DFT results

Within DFT (PBEsol), AlNi<sub>6</sub>Mn in P4/mmm, tetragonal is found to have a largest atomic moment of 2.90 μB, a magnetisation of 0.65 T, a size of the spin polarisation at Fermi level of 29 % and a lead of parallel spins over the best other order of 40 meV per magnetic atom. In experiments on AlNi6Mn (alloy, Pm-3m), the saturation moment per atom is 0.4662 μB (vibrating sample magnetometer down to 4.2 K).

V<sub>2</sub>OCl<sub>2</sub> in I4/mmm, tetragonal was studied in DFT (r2SCAN), where its largest atomic moment equals 1.97 μB, its magnetisation equals 0.00 T and its lead of parallel spins over the best other order equals -339 meV per magnetic atom.

CrInCs<sub>2</sub>Cl<sub>6</sub> in Fm-3m, cubic was studied in r²SCAN+U, where its largest atomic moment equals 2.88 μB, its magnetisation equals 0.00 T and its lead of parallel spins over the best other order equals -19 meV per magnetic atom.

VTa<sub>4</sub>GeC<sub>4</sub> in P3m1, trigonal was studied in DFT (r2SCAN), where its largest atomic moment equals 0.42 μB, its magnetisation equals 0.00 T, its size of the spin polarisation at Fermi level equals 0.0 % and its lead of parallel spins over the best other order equals -6 meV per magnetic atom.